{"compound": "CuSi2P3", "space_group": "Imm2", "system": "at 6 GPa", "method": "SOGGA", "theoretical band gap [eV]": 0.00}
{"compound": "Ca3Fe2O5Br2", "space_group": "I4/mmm", "system": "on the lattice of Ca3Fe2O5Cl2", "method": "PBEsol", "theoretical band gap [eV]": 0.00}
{"compound": "Al4SiO8", "space_group": "P21/c", "method": "HSE06", "theoretical band gap [eV]": 7.47, "experiment": "Al4SiO8 (mullite, Pbam): band gap = 7.7 eV (single crystal, 2:1-mullite)"}
{"compound": "Cl₆HoMgRb", "space_group": "P3̄1c, trigonal", "method": "HSE06", "remark": "4f levels left out", "theoretical band gap [eV]": 6.88}
{"compound": "AuBiRb₂", "space_group": "Cmcm, orthorhombic", "method": "HSE06", "theoretical band gap [eV]": 1.49}
{"compound": "Ge₂Ru", "space_group": "C2/m, monoclinic", "system": "at 15 GPa", "method": "optB88-vdW", "theoretical band gap [eV]": 0.00}
{"compound": "tantalum diarsenide (TaAs₂)", "space_group": "I4/mmm, tetragonal", "system": "(100) facet, 10.2 Å thick film", "method": "r2SCAN+SOC", "theoretical band gap [eV]": 0.00}
{"compound": "ordered ZnTe₀.₈Se₀.₂", "space_group": "P3m1, trigonal", "method": "r2SCAN+rVV10", "theoretical band gap [eV]": 1.00}
{"compound": "cubic ZrO2", "space_group": "Fm-3m", "method": "HSEsol", "theoretical band gap [eV]": 5.01, "experiment": "band gap = 5.8 eV (cubic fluorite, indirect)"}
{"compound": "ordered Mg₀.₂Zn₀.₈O", "space_group": "I4̄m2, tetragonal", "method": "r2SCAN", "theoretical band gap [eV]": 1.56, "experiment": "Mg0.2Zn0.8O (alloy, wurtzite, P63mc): optical gap = 3.75 eV (film, 300 K, nominal composition, Mg fraction 0.1725 by EDX, Tauc plot of absorption)"}
{"compound": "sodium selenide (Na₂Se)", "space_group": "Pn3̄m, cubic", "method": "HSE06", "theoretical band gap [eV]": 2.28}
{"compound": "CrGaNb", "space_group": "Amm2, orthorhombic", "method": "HSE06", "theoretical band gap [eV]": 0.00}
{"compound": "ordered Mg₀.₅Zn₀.₅S", "space_group": "Pmc2₁, orthorhombic", "method": "HSE06", "theoretical band gap [eV]": 3.89}
{"compound": "GaSe₂Y", "space_group": "R3̄m, rhombohedral", "method": "HSE06", "theoretical band gap [eV]": 1.14}
{"compound": "Pt2CuAg", "space_group": "R3m", "method": "r2SCAN", "theoretical band gap [eV]": 0.00}
{"compound": "Ba2CuTeO6", "space_group": "C2/m", "method": "vdW-DF-cx", "theoretical band gap [eV]": 0.48}
{"compound": "CrRh₃", "space_group": "Pm3̄m, cubic", "system": "spin-parallel state", "method": "LDA", "theoretical band gap [eV]": 0.00}
{"compound": "NiSi2", "space_group": "Cmce", "method": "r2SCAN", "theoretical band gap [eV]": 0.00}
{"compound": "InO₈Ta₂Y", "space_group": "P2, monoclinic", "method": "HSE06", "theoretical band gap [eV]": 5.22}
{"compound": "MoO₈RbVZn₂", "space_group": "P1̄, triclinic", "method": "HSE06", "theoretical band gap [eV]": 4.59}
{"compound": "rhombohedral silver tantalate", "space_group": "R3c, rhombohedral", "method": "B3LYP", "theoretical band gap [eV]": 4.05}
{"compound": "As₂S₂Se", "space_group": "P2₁/c, monoclinic", "method": "HSE06", "theoretical band gap [eV]": 1.83, "experiment": "As2S2Se (amorphous): optical gap = 1.79 eV (298 K, glass; edge at 15% transmission, 0.178 cm thick (absorption about 8 cm-1), optical transmission)"}
{"compound": "Al₂CrFe₅", "space_group": "I4/mmm, tetragonal", "system": "under uniaxial strain of +2.4% in the [001] direction", "method": "PBEsol+DMFT", "theoretical band gap [eV]": 0.00}
{"compound": "gadolinium cuprate (Gd₂CuO₄)", "space_group": "Cmce, orthorhombic", "method": "HSE06", "theoretical band gap [eV]": 2.63, "experiment": "Gd2CuO4 (I4/mmm): optical gap = 1.36 eV"}
{"compound": "GeSc₂", "space_group": "P4/nmm, tetragonal", "method": "r2SCAN", "theoretical band gap [eV]": 0.00}
{"compound": "CdCsKO₂", "space_group": "C2/m, monoclinic", "method": "r2SCAN", "theoretical band gap [eV]": 1.21}
{"compound": "tetradymite Bi₂STe₂", "system": "+2.4% shear deformation between [112̄0] and [0001]", "method": "LDA", "theoretical band gap [eV]": 0.00, "experiment": "unstrained Bi2STe2 (R-3m): band gap = 0.22 eV (polycrystal, from the Seebeck coefficient against temperature)"}
{"compound": "AlCrS₄Zn", "space_group": "Imma, orthorhombic", "method": "r2SCAN", "theoretical band gap [eV]": 1.89}
{"compound": "CeNa₂O₄Rb₂", "space_group": "C2/m, monoclinic", "method": "HSE06", "theoretical band gap [eV]": 3.70}
{"compound": "aluminum monosulfide (AlS)", "space_group": "Pnnm, orthorhombic", "method": "r2SCAN0", "theoretical band gap [eV]": 3.43}
{"compound": "BiLi₉Sb₂", "space_group": "Immm, orthorhombic", "method": "LDA", "theoretical band gap [eV]": 0.62}
{"compound": "N₆Sc₃TiZr₂", "space_group": "C2/m, monoclinic", "method": "r2SCAN", "theoretical band gap [eV]": 0.00}